Vanadium has an electron affinity of 0.53 eV.

Tables give the electron affinity of chromium as 0.68 eV.